DFT results

Formula & Space group & System & Method & Bulk modulus B [GPa] & expt. \\
\hline
AgCrSe2 & R-3m & - & r²SCAN & 76 & AgCrSe2 (R3m): bulk modulus = 57.8 GPa (roughly, at room temperature, from ultrasonic speeds of sound) \\
orthorhombic Ca4AgAuN2 & Amm2 & periodic 1/1 multilayer & PET-OMAD-S (machine-learned potential) & 56 & - \\
monoclinic BiZnVO5 & P2_1/c & - & r²SCAN & 73 & - \\
orthorhombic Cr2Ir3B5 & Imm2 & - & r²SCAN & 266 & - \\
orthorhombic Cr3B4 & Immm & NSP calculation & r²SCAN & 317 & - \\
rhombohedral Sr2BiIn3O8 & R3m & - & r²SCAN & 98 & - \\
Sc2Ti3Zn2 & R3m & - & r²SCAN & 90 & - \\
orthorhombic Na2CaBi2Nb4O15 & Cmc2_1 & - & r²SCAN & 91 & - \\
orthorhombic FeNi4Ga6 & Immm & - & r²SCAN & 149 & - \\
tetragonal MgFeIr6 & P4/mmm & - & r²SCAN & 279 & - \\
Ba2RuHgN & P4/mmm & - & GGA-PBEsol & 64 & - \\
Mo2GaC MAX phase & P6_3/mmc & - & LDA & 219 & - \\
cubic iron(II,III) oxide & - & - & BLYP & 159 & bulk modulus = 183 GPa (magnetite (spinel), 298 K, K' fixed at 4.0) \\
orthorhombic VFe4Rh & Cmmm & - & r²SCAN & 173 & - \\
tetragonal Y4GeSe3 & I4/mmm & - & r²SCAN & 79 & - \\
tetragonal BaAgO2 & P4/mmm & - & r²SCAN & 96 & - \\